Simulation summary

Sc$_7$Mg$_5$ (Cm) was studied in r²SCAN, where its elastic constant C$_{46}$ equals 4.1 GPa.
Within r²SCAN, CdAlBO$_4$ (I$\bar{4}$) is found to have a m$_e$* of 0.46 mₑ.
Within r²SCAN, Rb2ThF6 (P-62m) is found to have a VB1–VB2 splitting of 0.00 eV.
Within PBEsol, Cd$_3$PbSe$_4$ (Pm$\bar{3}$m) is found to have a formation energy per atom of -0.45 eV/atom.
Within r2SCAN and r2SCAN+rVV10, ordered Hf$_{0.5}$Ti$_{0.5}$S$_3$ (Pm) is found to have a max. EO coefficient r$_{ij}$ of 4.46 pm/V, a max. electro-optic FOM (n³r) of 81.6 pm/V and a largest electro-optic n³r normalised to the permittivity along the field of 9.89 pm/V.
LaCu$_8$Zn$_4$ (I4/mmm) was studied in r²SCAN, where its interband contribution to ε$_2$ at 0.5 eV equals 100, its interband contribution to ε$_2$ at 0.75 eV equals 86, its interband contribution to ε$_2$ at 1 eV equals 52, its interband contribution to ε$_2$ at 1.25 eV equals 30, its interband contribution to ε$_2$ at 1.5 eV equals 22 and its interband contribution to ε$_2$ at 2 eV equals 12.
Within r2SCAN+U, AlMoO(PO4)2 (P4/ncc) (at 300 K) is found to have a third- to second-order force ratio F$_3$/F$_2$ in percent at classical thermal displacements of 13, a percent of heat-carrying phonon scattering due to four-phonon processes of 36 and a percentage contribution of tunneling to thermal conductivity of 35.
Within r2SCAN+rVV10, TiSn(PO$_4$)$_2$ (P2$_1$/m) is found to have an electron DOS effective mass of 10 mₑ, a N$_c$ at 300 K of 7.9e+20 cm⁻³, an energy offset of the second conduction band from the first of 0.00 eV, an effective hole mass of 4.1 mₑ, a hole density-of-states effective mass of 6.3 mₑ and a N$_V$ (300 K) of 4e+20 cm⁻³.
Within r2SCAN+rVV10 with the gap of HSE06, with independent particles, Mg4Te3Br2 (I-4m2) is found to have a film extinction coefficient at 193 nm of 1.71 and a n (film, λ = 193 nm) of 1.97.
Within r2SCAN+U, the (110) cubic RbNiF$_3$ surface (top layer half a plane of F, then RbNiF, from the bulk band edges) is found to have an E$_{vac}$ − E$_{VBM}$ of 8.28 eV.
delafossite CuTaN$_2$ was studied in r²SCAN, where its electron DOS effective mass equals 1.5 mₑ, its N$_c$ at 300 K equals 4.6e+19 cm⁻³, its energy offset of the second conduction band from the first equals 2.44 eV, its effective hole mass equals 0.40 mₑ, its hole density-of-states effective mass equals 0.63 mₑ and its N$_V$ (300 K) equals 1.3e+19 cm⁻³.
AlSb (P4$_2$/mnm) was studied in LDA, where its volume equals 29.9 Å3/atom. As measured, AlSb (F-43m) has a volume of 28.86 Å³/atom (diffraction).